HSE06 predicts that the barium thorium sulfide Ba$_{3}$ThS$_{7}$ (Imm2, no. 44) has a computed direct gap E$_{g}$^dir of 2.91 eV, a computed band gap with SOC of 2.88 eV and a computed minimum direct band gap with spin-orbit coupling of 2.91 eV.

r²SCAN gives Au3 S3 Sb1 (R3c, no. 161) a DOS effective mass m$_{d}$* of the conduction band of 1.4 m_0, an effective density of states for electrons at T = 300 K of 4.2e+19 per cm³, a gap to the next-higher conduction band of 0.32 eV, an effective hole mass of 0.81 m_0, a hole density-of-states effective mass of 0.73 m_0 and a hole effective density of states (Nv) at 300 K of 1.6e+19 per cm³.

r2SCAN+rVV10 predicts that Si$_{3}$Ge(112) (P$\bar{4}$m2) [diamond structure (110)]/BaF$_{2}$(110) (Fm$\bar{3}$m) has a W$_{sep}$ of 0.50 J m-2, a shortest distance across the interface of 1.69 Å and a dipole-induced potential shift at the interface of 2.74 eV.

PET-MAD-S 1.6 (machine-learned potential) gives RbKPb2As2 (P3m1) a volume of 34.2 Å³ per atom.

r²SCAN gives MnRuIr$_{6}$ intermetallic (P$\bar{6}$m2, no. 187) an electronic DOS at the Fermi energy of 0.84 per eV per atom.

r²SCAN gives CrFe2 (P-3m1) a largest atomic magnetic moment of 2.55 μ_B, a J$_{s}$ of 1.38 T, an unsigned degree of spin polarisation at E$_{F}$ of 40 % and a FM stabilisation energy against the most favourable competing order of 87 meV per magnetic atom.

PET-OMat-S (machine-learned potential) predicts that Hg4 S1 Se2 Te1 (I$\bar{4}$2m, no. 121) has a minimum optical phonon frequency ω$_{min}$ at the Γ point (imaginary modes negative) of 19.13 cm⁻¹.

rigid-ion Morse (force field) predicts that cubic CaSiO$_{3}$ perovskite (at p = 9 GPa) has a volume of 9.3 Å³ per atom. Experiment gives CaSiO3 (P-1) at ambient pressure a volume of 13.23 Å³/atom (diffraction).

r²SCAN gives BaAg$_{2}$ZnGa intermetallic (Imm2, no. 44) a CIE L* of 86, a CIELAB red-green coordinate a* of -3, a CIE 1976 b* coordinate of 3 and a chroma (C*$_{ab}$) of 4.

r²SCAN gives Sr$_{2}$Au$_{3}$GaAl$_{4}$ intermetallic (P$\bar{4}$m2, no. 115) a number of electrons in occupied 5d states per Au atom of 9.6, an E$_{F}$-referenced center of mass of the occupied Au 5d partial DOS of -5.38 eV, a number of electrons in occupied 4s states per Ga atom of 1.2, an E$_{F}$-referenced center of mass of the occupied Ga 4s partial DOS of -6.46 eV, a number of electrons in occupied 4p states per Ga atom of 2.5 and an E$_{F}$-referenced center of mass of the occupied Ga 4p partial DOS of -3.09 eV.

r²SCAN gives the manganese indium plutonium oxide MnIn$_{2}$PuO$_{8}$ (Cmmm, no. 65) an electron m* (∥ c) of 1.4 m_0, an electron effective mass m$_{e}$* along the a direction of 1.8 m_0 and an electron effective mass along [010] of 3.7 m_0.

r2SCAN+U predicts that the zinc nickel oxide ZnNi$_{9}$O$_{10}$ (P$\bar{1}$, no. 2) has a lowest zone-centre optical mode frequency of 154 cm⁻¹.

r2SCAN+U gives Ba1 Cu4 O17 P4 Ti1 (P42$_{1}$2, no. 90) an E$_{hull}$ of 0.0 meV per atom and a ρ$_{calc}$ of 4.21 g/cm^3.

HSE06+SOC predicts that holes in rubidium selenide Rb$_{2}$Se$_{2}$ (P$\bar{6}$2m, no. 189) has a thermopower at 300 K for a doping level of 1e+18 cm⁻³ of 621 uV/K, a thermopower at 300 K for a doping level of 1e+19 cm⁻³ of 423 uV/K, a thermopower at 300 K for a doping level of 1e+20 cm⁻³ of 235 uV/K and a thermopower at 300 K for a doping level of 1e+21 cm⁻³ of 103 uV/K.

HSE06 gives a random alloy of Ge$_{0.938}$Pb$_{0.062}$Se (Pnma, no. 62) a computed electronic band gap of 1.40 eV.

r²SCAN gives the hafnium nickel antimonide Hf$_{2}$NiSb (P2$_{1}$/m, no. 11) a N(E$_{F}$) with SOC of 0.68 per eV per atom.

r²SCAN gives LaAu$_{3}$In$_{4}$ intermetallic (P4/mmm, no. 123) an imaginary part of the interband dielectric function at 0.5 eV of 76, an imaginary part of the interband dielectric function at 0.75 eV of 35, an imaginary part of the interband dielectric function at 1 eV of 24, an imaginary part of the interband dielectric function at 1.25 eV of 19, an imaginary part of the interband dielectric function at 1.5 eV of 19 and an imaginary part of the interband dielectric function at 2 eV of 22.

r2SCAN+rVV10 gives I1 La1 Te1 (Pmmn, no. 59) a mean Bader effective charge Q$_{B}$ of La of 1.80 e, a mean Bader effective charge Q$_{B}$ of Te of -1.15 e and a mean Bader effective charge Q$_{B}$ of I of -0.65 e.

LDA gives the gold nickel phosphide AuNiP (P4/nmm, no. 129) (remark: without LO-TO splitting) a maximum zone-center phonon frequency (no LO-TO splitting) of 371 cm⁻¹.

r2SCAN+rVV10 gives C$_{6}$H$_{18}$I$_{4}$N$_{2}$Pb (P2$_{1}$/c, no. 14) a volume of 13.5 Å³ per atom.

r2SCAN+rVV10 gives C14H11BrO2S (P21) a conduction-band effective mass of 17.00 m_0.

r2SCAN+rVV10 gives Sb(0001)/rock salt-type NaCl(110) (remark: this method failed a lab check: a work of adhesion's change between two substrates) a W$_{sep}$ of 0.26 J m-2, a work of adhesion (lesser of the work of separation and twice the metal surface energy) of 0.26 J m-2 and a contact angle θ of 98 deg.

HSE06+SOC predicts that holes in Br1 Cl1 Pb1 (Pnma, no. 62) has a thermopower at 600 K for a doping level of 1e+18 cm⁻³ of 730 uV/K, a thermopower at 600 K for a doping level of 1e+19 cm⁻³ of 532 uV/K, a thermopower at 600 K for a doping level of 1e+20 cm⁻³ of 336 uV/K and a thermopower at 600 K for a doping level of 1e+21 cm⁻³ of 155 uV/K.

GLLB-SC gives Rb2CaSe2O8 (R-3m) a computed E$_{g}$ (direct) of 7.299 eV.